Experiment gives LiIr (P-6m2, Z = 1, diffraction) a volume of the conventional unit cell of 26.72 Å³.
Experiment gives LaPdIn4 (Cmcm, 24 atoms per cell, single crystal, single-crystal X-ray diffraction) a volume of the conventional unit cell of 562.3 Å³.
Experiment gives NiS2 (Pa-3, Z = 4, 295 K, diffraction) a volume of the conventional unit cell of 183.9 Å³.
Experiment gives VN (cubic, Fm-3m, Z = 4, at 21.5% N) a volume of the conventional unit cell of 70.65 Å³.
Experiment gives H4C3N4 (P21/c, Z = 4, 295 K, diffraction) a volume of the conventional unit cell of 439 Å³.
Experiment gives GaH15N5Cl3 (Pnma, 96 atoms per cell, 295 K, diffraction) a volume of the conventional unit cell of 954.8 Å³.
Experiments find that PbBr2 (Pnma, 12 atoms per cell) has a volume of the conventional unit cell of 364.1 Å³.
Experiment gives Al (Fm-3m, 4 atoms per cell) a volume of the conventional unit cell of 66.01 Å³.
Experiments find that SrMg3SiN4 (I41/a, 144 atoms per cell, 293 K, diffraction) has a volume of the conventional unit cell of 1785 Å³.
Experiment gives Fe7Th2 (α, Ce2Ni7 type, P63/mmc, Z = 4) a volume of the conventional unit cell of 578.8 Å³.
Experiments find that ZnH4Br2O2 (Immm, Z = 6, diffraction) has a volume of the conventional unit cell of 861.2 Å³.
Experiment gives C9H4S3 (P21/c, Z = 4, 113 K, diffraction) a volume of the conventional unit cell of 799.8 Å³.
Experiments find that TeAuCl7 (P-1, 18 atoms per cell, diffraction) has a volume of the conventional unit cell of 512.4 Å³.
Experiment gives ScMn4Al8 (I4/mmm, Z = 2, diffraction) a volume of the conventional unit cell of 389.7 Å³.
Experiments find that Ca3Cu2(BrO2)2 (I4/mmm, Z = 2, powder X-ray diffraction) has a volume of the conventional unit cell of 352.9 Å³.
Experiments find that MnC5IO5 (Cmcm, 48 atoms per cell, 150 K, diffraction) has a volume of the conventional unit cell of 867.5 Å³.
Experiment gives UAlPt (P-62m, 9 atoms per cell, 295 K) a volume of the conventional unit cell of 175.9 Å³.
Experiments find that Ba2NaReO6 (ordered perovskite, Fm-3m, 40 atoms per cell) has a volume of the conventional unit cell of 567.3 Å³.
Experiment gives BeNi (CsCl type, Pm-3m, Z = 1) a volume of the conventional unit cell of 17.82 Å³.
Experiments find that Mg2Si (β, Fm-3m, 12 atoms per cell, precipitate in Al alloy) has a volume of the conventional unit cell of 256.5 Å³.
Experiments find that ZrGeO4 (scheelite, I41/a, Z = 4) has a volume of the conventional unit cell of 250.8 Å³.
Experiments find that C9H3F9N (P-1, Z = 2, 100 K, diffraction) has a volume of the conventional unit cell of 487.2 Å³.
Experiments find that SrNi2As2 (ThCr2Si2-type tetragonal, I4/mmm, Z = 2, 300 K) has a volume of the conventional unit cell of 177.6 Å³.
Experiments find that BaCu2Se2 (Pnma, 20 atoms per cell, diffraction) has a volume of the conventional unit cell of 435 Å³.